DFT results

Calculations on NiS₄Ti₂ in #12 with DFT-PBEsol yield a volume of 15.3 A^3/atom.
With DFT-PBEsol, we obtain for ZrNbCAs in P-3m1 (-1.2% biaxial strain in the (10-10) plane) a volume of 14.8 A^3/atom.
Calculations on Zr4SSe7 in P3m1 with GFN1-xTB (tight binding) (remark: doubtful: it relaxed to a cell whose proportions differ from the given one's by over 8%) yield a volume of 24.1 A^3/atom.
Calculations on NaScF4 in P31 with DFT-r2SCAN yield a volume of 12.4 A^3/atom.
Calculations on BeZn4S5 in R3m with PET-OMAD-S (machine-learned potential) yield a volume of 18.2 A^3/atom.
Calculations on ordered Ti₄FeZn₀.₅Cd₀.₅ in #139 (uniaxially strained by +0.75% along [001]) with HISS yield a volume of 15.6 A^3/atom.
Calculations on B₂F₈Pb in #12 with DFT-r2SCAN yield a volume of 11.7 A^3/atom.
Calculations on magnesium hexafluorotitanate in #163 (uniaxially strained by +1.5% along [0001]) with DFT-HSE06 yield a volume of 12.7 A^3/atom.
With SevenNet-l3i5 (machine-learned potential), we obtain for CoNi₅PdPt in #123 (uniaxially strained by -1% along [110]) a volume of 12.1 A^3/atom.
Calculations on As₂In₃Sb in #71 ((001) biaxial strain, ε = +1%) with DFT-r2SCAN yield a volume of 25.0 A^3/atom.
With DFT-r2SCAN, we obtain for B₂CoFe₄Si in #140 a volume of 9.7 A^3/atom.
With PET-OMat-S (machine-learned potential), we obtain for Mn₂OSe in #122 (remark: not the ground state) a volume of 19.5 A^3/atom.
Calculations on C₂NRuW₂ in #38 with DFT-PBEsol yield a volume of 10.0 A^3/atom.
Calculations on AlB2-type scandium diboride ((0001) biaxial strain, ε = +0.8%) with PET-OMat-S (machine-learned potential) yield a volume of 10.2 A^3/atom. Experimentally, unstrained ScB2 (P6/mmm) has a volume of 10.08 Å³/atom (diffraction).
Calculations on La₄NO₃ in #221 with DFT-r2SCAN yield a volume of 17.4 A^3/atom.
Calculations on wurtzite zinc telluride with HSE06+D3 yield a volume of 27.6 A^3/atom. Measurements on it find a volume of 27.59 Å³/atom (diffraction).
Calculations on TaMo2MnC2 in Pc with DFT-r2SCAN yield a volume of 12.4 A^3/atom.
Calculations on rocksalt germanium monosulfide in #225 with WC yield a volume of 19.1 A^3/atom. When GeS (Pnma) is measured, the volume is 20.54 Å³/atom (diffraction).
Calculations on CuS₄V₂ in #216 with DFT-r2SCAN yield a volume of 17.0 A^3/atom.
With r²SCAN+U+rVV10, we obtain for Cl₆SnTiTl in #15 a volume of 29.0 A^3/atom.
Calculations on Al₅NiTiW in #3 (uniaxially strained by +1.5% along [010]) with PET-OMat-S (machine-learned potential) yield a volume of 14.9 A^3/atom.
With DFT-r2SCAN, we obtain for Pt₂Rh₃Ru₂ in #12 a volume of 14.1 A^3/atom.
Calculations on AlBi₃O in #221 with vdW-DF3-opt1 yield a volume of 24.1 A^3/atom.
With DFT-r2SCAN, we obtain for Pb₂Pu in #141 a volume of 28.9 A^3/atom.